{"formula": "UCoAs2", "sg": "No. 129", "xc": "DFT-r2SCAN", "magnetization [T]": 0.094, "spin polarization at the Fermi level [%]": 49, "experiment": "saturation moment per atom = 0.45 μB"}
{"formula": "CuNiGeS4", "sg": "No. 74", "xc": "DFT-r2SCAN", "magnetization [T]": 0.099, "spin polarization at the Fermi level [%]": 100}
{"formula": "C18H26CuN4O8S2", "sg": "P-1", "xc": "r²SCAN+rVV10", "magnetization [T]": 0.022}
{"formula": "Ca3Cu3(AsO4)4", "sg": "C2", "xc": "DFT-r2SCAN", "magnetization [T]": 0.033}
{"formula": "thiospinel CuTi2S4", "sg": "Fd-3m", "xc": "DFT-r2SCAN", "magnetization [T]": 0.071, "spin polarization at the Fermi level [%]": 55}
{"formula": "CaEu2V2O8", "sg": "No. 166", "xc": "DFT-r2SCAN", "magnetization [T]": 0.94}
{"formula": "Na2CrVN4", "sg": "No. 82", "xc": "DFT-r2SCAN", "magnetization [T]": 0.11, "spin polarization at the Fermi level [%]": 100}
{"formula": "Li4IrTcO6", "sg": "C2", "xc": "DFT-r2SCAN", "magnetization [T]": 0.22}
{"formula": "Gd3YAl4O12", "sg": "No. 6", "xc": "DFT-r2SCAN", "magnetization [T]": 0.40}
{"formula": "FePd5Cu6", "sg": "No. 71", "xc": "DFT-r2SCAN", "magnetization [T]": 0.31, "spin polarization at the Fermi level [%]": -44}
{"formula": "C13H9CuN3O3S2", "sg": "No. 2", "xc": "r²SCAN+rVV10", "magnetization [T]": 0.035}
{"formula": "LiNp2VO8", "sg": "No. 65", "xc": "DFT-r2SCAN", "magnetization [T]": 0.32, "spin polarization at the Fermi level [%]": 100}